Simulation summary

KNa2VSe4 (space group I-42m, tetragonal) was studied in PET-OMat-S+D3(BJ) (machine-learned potential), where its V/N equals 28.2 Å3/atom.
Sc6FeAg2 (space group Amm2, orthorhombic) was studied in r2SCAN-L, where its V/N equals 20.9 Å3/atom.
BiCrGeO6 (space group P42nm, tetragonal) was studied in r2SCAN+U, where its rms thermal displacement of Bi atoms parallel to c at 298 K equals 0.047 Å, its u_rms,⊥c(Bi, 298 K) equals 0.056 Å, its rms thermal displacement of Cr atoms parallel to c at 298 K equals 0.049 Å, its u_rms,⊥c(Cr, 298 K) equals 0.056 Å, its rms thermal displacement of Ge atoms parallel to c at 298 K equals 0.049 Å and its u_rms,⊥c(Ge, 298 K) equals 0.058 Å.
SrRu4As12 skutterudite was studied in r2SCAN meta-GGA, where its ΔEf equals -0.48 eV per atom.
Experiment gives Cd2ZnSe3 (alloy, P63mc) a thermal conductivity of 2.449 W/(m K) (295 K, photopyroelectric diffusivity and effusivity). Within Boltzmann equation in r2SCAN+rVV10, Cd2ZnSe3 (space group Imm2, orthorhombic) is found to have a fractional contribution of intermode tunnelling to κph at room temperature from the phonon Boltzmann equation in r2SCAN of 1.94 %, a κL anisotropy (max/min) at room temperature from the r²SCAN phonon BTE of 1.17, a κ_lat along the lowest-conductivity axis (T = 300 K, BTE, r²SCAN) of 4.71 W/m-K, a mean fractional phonon linewidth at room temperature from r²SCAN Boltzmann transport calculations of 2.32 % and an isotropically averaged lattice contribution to the thermal conductivity at room temperature (vdW-corrected r2SCAN) of 5.08 W/m-K.
Within r2SCAN+U, KCoFe(PO4)2 (space group P21/c, monoclinic) is found to have a magnetisation μ0M of 0.14 T.
Cl_O in silver orthosilicate (space group P42/n, tetragonal) was studied in r2SCAN with HSE06 band edges (remark: further charges may be stable), where its unpaired electron number in the q = +1 state equals 0.00 and its unpaired electron number in the q = 0 state equals 1.
Within HSE06 hybrid DFT, Sr3Te2O9 (space group P63/mmc, hexagonal) is found to have a theoretical band gap Eg of 4.30 eV.
Within r2SCAN meta-GGA, HoBi2O4Br (space group P4/mmm, tetragonal) (remark: 4f levels left out) is found to have a hydrostatic pressure coefficient of the energy gap of -36.5 meV/GPa, a theoretical V(dE_g/dV) of 2.47 eV, a theoretical dE_g^dir/d ln V of 1.69 eV and a bulk modulus (K) of 67.6 GPa.
YBaCuFeO5 (space group P4mm) (+2% uniaxial strain along [001], other dimensions held) was studied in DFT (PBEsol) (remark: not the ground state), where its lowest zone-centre optic mode frequency (negative when imaginary) equals 83.71 1/cm.
Rb3Y2PuTe6 (space group C2/m) was studied in HSE06 hybrid DFT, where its theoretical band gap Eg equals 1.98 eV.
Within r2SCAN+U, SrMg30FeO32 (space group P4/mmm, tetragonal) is found to have a V/N of 9.6 Å3/atom.
Within r2SCAN+U, NiSbO4 (space group I41md) is found to have an abs(m_spin) on Ni (SOC) of 1.23 μB and a total spin moment M_spin with spin–orbit coupling (SOC) of 1.00 μB per formula unit.
Within DFT (PBEsol), Ca2PtO4 (space group Cmmm, orthorhombic) is found to have a lowest zone-centre optic mode frequency (negative when imaginary) of 117.1 1/cm.
SrNi3Ge2 (space group P63/mmc) was studied in r2SCAN meta-GGA, where its Drude plasma frequency equals 4.9 eV, its root-mean-square Fermi velocity equals 0.59 ×10⁶ m/s, its DOS at EF summed over both spin channels equals 0.43 per eV per atom, its EPC constant λ equals 0.25, its electron-phonon coupling parameter for transport equals 0.27 and its phonon energy at which the cumulative transport electron-phonon coupling reaches half its total equals 12 meV.
Within r2SCAN meta-GGA, BaNi2Ir (space group R-3m, rhombohedral) is found to have a magnetic moment per atom of 0.20 μB/atom.
Within r2SCAN+U shifted to the HSE06 gap, Mn2CrF6 (space group P42/mnm, tetragonal) is found to have an optical absorption edge at 1 μm⁻¹ (direct transitions only) of 5.22 eV, a theoretical excess of the optical onset over the energy gap of 1.98 eV, an optical absorption edge at 10 μm⁻¹ (direct transitions only) of 5.36 eV, an α at 589 nm (direct transitions only) of 0.00 per μm and a theoretical maximum power conversion efficiency of a 0.5 μm thick solar cell from direct absorption of 0.2 %.
The Ta_Sn–v_Sn pair in tetragonal rutile tin(IV) oxide was studied in PBE0 (remark: the host may rearrange around Ta_Sn–v_Sn(0); Ta_Sn–v_Sn can rearrange into a lower defect), where its ε(0/2−) − Ev equals 2.30 eV.
Within HSE06 hybrid DFT, Ca5B3O9F (space group Cm, monoclinic) (under +2.25% shear between [100] and [010]) is found to have a theoretical band gap Eg of 6.02 eV.
Within r2SCAN meta-GGA, HfZr4C4 (space group C2/m, monoclinic) is found to have a V/N of 14.4 Å3/atom.
mercuric tellurite (space group P-1, triclinic) was studied in r2SCAN meta-GGA, where its C44 equals 11.8 GPa, its C55 equals 13.5 GPa, its C66 equals 27.0 GPa, its C14 equals 4.7 GPa, its C15 equals 9.9 GPa and its C16 equals -3.5 GPa.
Zr3Cu4Si2 deposited on 4H-SiC(000-1) was studied in r2SCAN meta-GGA, where its interfacial energy equals 1.01 J m-2.
Cu2MoO4 (space group Fd-3m, cubic) was studied in r2SCAN meta-GGA, where its Mo–O nearest-neighbor distance equals 1.81 Å and its Cu–O nearest-neighbor distance equals 2.17 Å.
Zr8N5 (space group P-4m2) was studied in r2SCAN meta-GGA, where its EPC constant λ equals 0.40, its percentage of the electron-phonon coupling constant λ from the three lowest branches equals 19 %, its SC transition temperature (Tc) equals 0.42 K, its superconducting critical temperature Tc (anisotropic calculation) equals 0.40 K, its critical temperature Tc estimated with McMillan's equation equals 0.52 K and its Tc^AD equals 0.53 K.
Within RPBE, the (101) surface of CaRhCu (space group Pnma) (remark: on (101), with the saddle 0.85 eV below the gas) is found to have a RPBE activation energy for CO2 dissociation from the gas phase of 0.00 eV.
Within r2SCAN+rVV10, C12H11Cl3N3Ru (space group P-1, triclinic) is found to have a depth of the opposite-spin VBM below the overall VBM of 0.31 eV and a width of the fully spin-polarized energy window above the CBM of 1.11 eV.
Nb4CoRh5 (space group P-1, triclinic) was studied in r2SCAN meta-GGA, where its principal component of the electric field gradient at the cobalt site equals 2.25 ×10²¹ V/m², its Co quadrupolar asymmetry parameter ηQ equals 0.47, its Co NQCC (absolute value) equals 22.8 MHz and its highest NQR transition frequency for Co equals 4.78 MHz.
Sr deposited on N-terminated diamond(110) was studied in r2SCAN meta-GGA, where its interfacial energy equals 4.18 J m-2.
When Sn (I41/amd) is measured, the volume is 27.06 Å³/atom (298 K, diffraction). Within DFT (PBEsol), β-Sn (space group I41/amd) is found to have a V/N of 26.9 Å3/atom.
Within DFT (PBEsol), ordered Hf0.25Ti0.75N (space group I4/mmm, tetragonal) is found to have a ΔEf of -1.88 eV per atom.
Sr4Mg (space group I4/m) was studied in r2SCAN meta-GGA, where its crystal binding energy relative to isolated atoms equals 1.77 eV per atom and its mass per unit volume equals 2.54 g/cm^3.
BaTa2F12 (space group P1, triclinic) was studied in r2SCAN meta-GGA, where its average on-site IFC (Ba) equals 86 N/m, its average on-site IFC (Ta) equals 741 N/m and its average on-site IFC (F) equals 158 N/m.